DFT results

In2S4Sr [Fddd], Mg_In, Wyckoff position 32h (0.09, 0, 0.95), at the chemical potential limit most favourable to the defect by r2SCAN+rVV10 with HSE06 band edges (remark: further charges may be stable) -> formation energy E_f of the defect with charge 0 for a Fermi level at the top of the valence band 1.36 eV, formation energy E_f of the defect with charge -1 for a Fermi level at the top of the valence band 2.11 eV
Ba2Bi2Ca2Se [I4/mmm] by r2SCAN+rVV10 -> bulk modulus K 34 GPa
VFePd6 [P4/mmm] by r2SCAN -> electronic density of states at the Fermi level N(E_F) 0.62 per eV per atom
C14H17NO2 [P21] by r2SCAN+rVV10 shifted to the HSE06 gap -> refractive index n_b at 589 nm 1.67, n (λ = 589 nm, E at 36° to a) 1.71, refractive index at 20° from [001] at a wavelength of 589 nm 1.73
As2Zn [P21/c] by r2SCAN+D3 -> average volume per atom 22.8 A^3/atom [lab value: volume = 23.29 Å³/atom (diffraction)]
AlO6PtSr2 [R-3m] by r2SCAN -> saturation magnetic polarisation J_s 0.095 T, degree of spin polarisation at the Fermi energy -52 %
GeIrLaN [P4/nmm] by r2SCAN -> average volume per atom 17.5 A^3/atom
BiCsMn [P4/nmm] by r2SCAN with spin–orbit coupling -> magneto-crystalline anisotropy energy density K_MCA 2.28 MJ/m³, MAE 1.5 meV per magnetic atom
Cu3TaZn2 [P4/mmm] by r2SCAN -> average Ta Bader charge 0.79 e, average Cu Bader charge -0.37 e, average Zn Bader charge 0.15 e
CSiTi2 [P63/mmc], biaxially strained by +1.5% in the (0001) plane by optB86b-vdW -> average volume per atom 13.1 A^3/atom
As4Ba3Si2 [C2/c] by a photovoltaic cell's simulation (drift-diffusion, with HSE06's gap and AMSET on r2SCAN's bands) -> light-to-electricity conversion efficiency under the lamp 12.1 %, J–V curve fill factor under lamp irradiation 65 %, short-circuit current per unit incident power under lamp illumination 464 mA/W, PV cell open circuit voltage under lamp irradiation 0.40 V
hexagonal Li3P(10-11)/tetragonal Sr4P2O(110) heterojunction by r2SCAN+rVV10 with HSE06 band edges -> valence band step from the substrate to the film 0.07 eV, conduction band step from the substrate to the film -0.55 eV